Computed values

1. cubic K2CdZnF6 (Fm-3m): HSE06 hybrid DFT calculated E_g 5.6 eV
2. rhombohedral BaSr2La4O9 (R3): AM05 calculated E_g 3.2 eV
3. MnAl(AsO4)2 (C2): HSE06 hybrid DFT calculated E_g 3.7 eV
4. tetragonal Y2SiMoO8 (I-4): HSE06 hybrid DFT calculated E_g 3.8 eV
5. rhombohedral LiTaF6 (R-3): HSE06 hybrid DFT calculated E_g 8.7 eV
6. hexagonal ZrSiC2 (P63mc): GW (G₀W₀@PBEsol) calculated E_g 1.1 eV
7. tetragonal InTiAl2Sb4 (I-4): r2SCAN+SOC calculated E_g 0.0 eV
8. Ag2Cu2TiTe4 (I-42m): HSE06 hybrid DFT calculated E_g 1.6 eV
9. monoclinic PbGeSTe (Cm): optB86b-vdW calculated E_g 0.4 eV
10. monoclinic Cs2Na2CeO4 (C2/m): HSE06 hybrid DFT calculated E_g 4.1 eV
11. tetragonal PbSn2ZnTe4 (P4mm), under 2 GPa: HSE06 hybrid DFT calculated E_g 0.0 eV
12. monoclinic Rb4BeAsP (Cm): DD-RSH-CAM calculated E_g 2.1 eV
13. monoclinic SnH2F4 (Cc): HSE06 hybrid DFT calculated E_g 5.7 eV
14. cubic ZnIr2Se4 (Fd-3m): r2SCAN meta-GGA calculated E_g 0.9 eV
15. rhombohedral Cd4ZnSe5 (R3m): HSE06+D3 calculated E_g 1.6 eV
16. hexagonal CoSiN2 (P63/mmc), cell parameters taken from CoCN2: vdW-DF2 calculated E_g 0.0 eV
17. tetragonal Rb2CaCdAs2 (P-4m2): r2SCANh calculated E_g 1.4 eV
18. InAl2B2As5 (R3m): SCAN calculated E_g 0.0 eV
19. rhombohedral PaOSCl (R3m): HSE06 hybrid DFT calculated E_g 2.8 eV
20. orthorhombic Ba2CdO3 (Pnma): HSE06 hybrid DFT calculated E_g 2.3 eV
21. hexagonal InGaS3 (P61): HSE06 hybrid DFT calculated E_g 3.2 eV; vs expt.: band gap 2.73 eV (imaging spectroscopic ellipsometry)
22. hexagonal KNbS2 (P63/mmc): r2SCAN meta-GGA calculated E_g 1.0 eV
23. Na2LiAlH6 (Fm-3m): HSE06 hybrid DFT calculated E_g 3.8 eV
24. triclinic RbTeS3 (P-1): HSE06 hybrid DFT calculated E_g 2.2 eV
25. tetragonal Cu2ZnSnS4 (I-4): PBE0 calculated E_g 2.1 eV
26. hexagonal ZrTiAs2 (P63mc): r2SCAN meta-GGA calculated E_g 0.0 eV
27. rock-salt LaN: evGW@r2SCAN calculated E_g 0.3 eV
28. Rb3Co2Br8 (R-3m): HSE06 hybrid DFT calculated E_g 0.0 eV
29. hexagonal BaFe12O19 (P63/mmc): B3LYP calculated E_g 2.7 eV
30. orthorhombic Y2NiGe (Amm2): HSE06 hybrid DFT calculated E_g 0.0 eV
31. rhombohedral Y7In8GaTe16 (R-3m): HSEsol calculated E_g 0.0 eV
32. rhombohedral Sc2SiBSe (R3m): DFT (PBEsol) calculated E_g 0.0 eV